When Nb$_4$VS$_8$ (P6$_3$/mmc, #194) is calculated with DFT-r2SCAN, the atomic volume is 18.2 A^3/atom.

We ran PET-OMAD-S (machine-learned potential) on Hf2Nb3Pt (R-3m) and found that its atomic volume is 18.6 A^3/atom.

We ran DFT-PBEsol on LaNi$_3$Au$_2$ (P6/mmm, #191) and found that its atomic volume is 16.5 A^3/atom.

When CuGeSiP3 (Cc) is calculated with DFT-r2SCAN, the atomic volume is 18.4 A^3/atom.

When Fr$_2$LiGdI$_6$ (Fm$\bar{3}$m, #225) is calculated with r2SCAN+rVV10, the atomic volume is 42.5 A^3/atom.

When Ba6MgIn (I4/mmm) is calculated with DFT-r2SCAN, the atomic volume is 53.9 A^3/atom.

We ran r2SCAN+rVV10 on CsIr$_2$B$_2$ (P4/mmm, #123) and found that its atomic volume is 19.6 A^3/atom.

We ran r2SCAN+U on Ba$_3$ZnFe$_2$O$_9$ (P$\bar{3}$m1, #164) and found that its atomic volume is 12.6 A^3/atom.

When Re$_3$CoSi$_4$ (R3, #146) is calculated with DFT-r2SCAN, the atomic volume is 13.0 A^3/atom.

We ran DFT-r2SCAN on ScHf$_6$Pt$_7$Ge$_7$ (Imm2, #44) and found that its atomic volume is 19.3 A^3/atom.

When YWN$_3$ (C2/m, #12) is calculated with DFT-r2SCAN, the atomic volume is 14.4 A^3/atom.

We ran DFT-r2SCAN on MgZnSSe (P6$_3$mc, #186) (P = 2 GPa) and found that its atomic volume is 22.0 A^3/atom.

When BeRu$_3$Ti$_4$ (Im$\bar{3}$m, #229) is calculated with DFT-PBEsol, the atomic volume is 13.8 A^3/atom.

When ordered Cd$_{0.25}$Hg$_{0.75}$Te (I$\bar{4}$2m, #121) (P = 1 GPa) is calculated with DFT (LDA), the atomic volume is 33.1 A^3/atom.

When In2Al3P2Sb3 (R3m) is calculated with DFT (LDA), the atomic volume is 26.9 A^3/atom.

We ran vdW-DF3-opt2 on MgSc2Hf (P4/mmm) and found that its atomic volume is 22.7 A^3/atom.

We ran DFT-PBEsol on Sc$_4$C$_3$ (I$\bar{4}$3d, #220) and found that its atomic volume is 13.0 A^3/atom.

When Sn8S4SeTe3 (C2/m) is calculated with MACE-MPA-0 (machine-learned potential), the atomic volume is 28.2 A^3/atom.

We ran DFT-r2SCAN on V$_4$Fe$_4$Co (I4/mmm, #139) (remark: doubtful) and found that its atomic volume is 12.0 A^3/atom.

When BaSrCu$_3$AmO$_7$ (Pmm2, #25) is calculated with r2SCAN+U, the atomic volume is 13.2 A^3/atom.

When NbVO5 (P21/c) is calculated with DFT-r2SCAN, the atomic volume is 16.3 A^3/atom.

When Zr$_2$RuPt$_5$ (Pbam, #55) is calculated with DFT-r2SCAN, the atomic volume is 16.0 A^3/atom.

When MoMnCrO6 (P312) is calculated with MACE-MPA-0 (machine-learned potential) (remark: not the ground state), the atomic volume is 10.6 A^3/atom.

When NbSn$_2$S$_4$Se$_2$ (P3m1, #156) is calculated with r2SCAN+D3(BJ), the atomic volume is 23.1 A^3/atom.

We ran rVV10 on HfSnSe$_4$ (P$\bar{1}$, #2) (P$\bar{1}$ ordering, 67% unlike pairs) and found that its atomic volume is 27.2 A^3/atom.

We ran DFT-r2SCAN on Cs2Rb5Au3O2 (I4/mmm) and found that its atomic volume is 36.6 A^3/atom.

When Ni$_2$O$_2$·H$_2$O (P$\bar{1}$, #2) is calculated with r2SCAN+U+rVV10, the atomic volume is 8.1 A^3/atom.

We ran DFT-PBEsol on CoV (Pm$\bar{3}$m, #221) (ε_[110] = +1%, uniaxial) and found that its atomic volume is 11.7 A^3/atom.

We ran PET-MAD-S 1.6 (machine-learned potential) on NaBa$_2$TlI$_6$ (R3, #146) and found that its atomic volume is 48.7 A^3/atom.

When ScGaAl$_2$N$_4$ (Pmm2, #25) is calculated with vdW-DF2, the atomic volume is 12.3 A^3/atom.

We ran r2SCAN+U on Li$_6$NiCo(CO$_3$)$_2$(PO$_4$)$_2$ (Pm, #6) and found that its atomic volume is 10.0 A^3/atom.

When KBrF$_4$ (I4/mcm, #140) is calculated with DFT-r2SCAN, the atomic volume is 17.5 A^3/atom. In the lab, it shows a volume of 17.63 Å³/atom (diffraction).